Simulation summary

barium aluminum iridium oxide Ba2AlIrO6 in Fm-3m, cubic by r²SCAN → magnetisation 0.19 T, spin polarisation at Fermi level -100 %
C22H20F4I2N4O2 in P-1, triclinic by r2SCAN+rVV10 → shear modulus 6.5 GPa, Young's modulus 16.7 GPa, Poisson ratio 0.28, density 2.09 g/cm³, hydrostatic bulk modulus 11.1 GPa, universal anisotropy index 4.5
ottemannite Sn2S3 by r2SCAN+rVV10 → elastic constant (C44) 19.3 GPa, elastic constant (C55) 19.6 GPa, elastic constant (C66) 32.2 GPa
Yb2PI in R-3m, rhombohedral by HSE → calculated band gap 0.89 eV
CaTiO3 in P21/c, at 300 K by r²SCAN → lattice thermal conductivity (a) 4.7 W/(m K), lattice thermal conductivity (b) 4.6 W/(m K), lattice thermal conductivity (c) 4.0 W/(m K) [lab value: CaTiO3 (Pnma): thermal conductivity = 0.0439 W/(cm K) (335.2 K), thermal conductivity = 4 W/(m K) (295 K)]
nickel gold fluoride NiAuF in Cmc21, orthorhombic by r²SCAN → bulk modulus 82 GPa
barium copper zinc oxide Ba2CuZnO4 in P4/mmm, tetragonal by r2SCAN and HSE06 → electronic permittivity 3.93, ionic permittivity 7.10, refractive index 1.98, birefringence 0.026, reflectance below the gap 0.109, electronic polarisability 16.5 Å³ per formula unit
mercury zinc sulfide HgZnS2 in I-42d, tetragonal by r²SCAN → rms displacement along one axis at 0 K (Hg) 0.045 Å, rms displacement along one axis at 0 K (Zn) 0.049 Å, rms displacement along one axis at 0 K (S) 0.051 Å
intermetallic La2Ir3AuSn4 in P-4m2, tetragonal by r²SCAN → absorption of a small sphere in water (400 to 700 nm) 21 μm²/μm³, absorption of a small sphere in water (700 to 1350 nm) 7.3 μm²/μm³
CaMgAu in Pnma by r²SCAN → volume 23.5 Å³ per atom
HfTi3C2 in P-3m1 by r²SCAN → colour CIELAB (L*) 67, colour CIELAB (a*) 4, colour CIELAB (b*) -4, colour CIELAB (C*) 6
Mn6Ge2B in P-62m, hexagonal by r²SCAN → calculated band gap 0.00 eV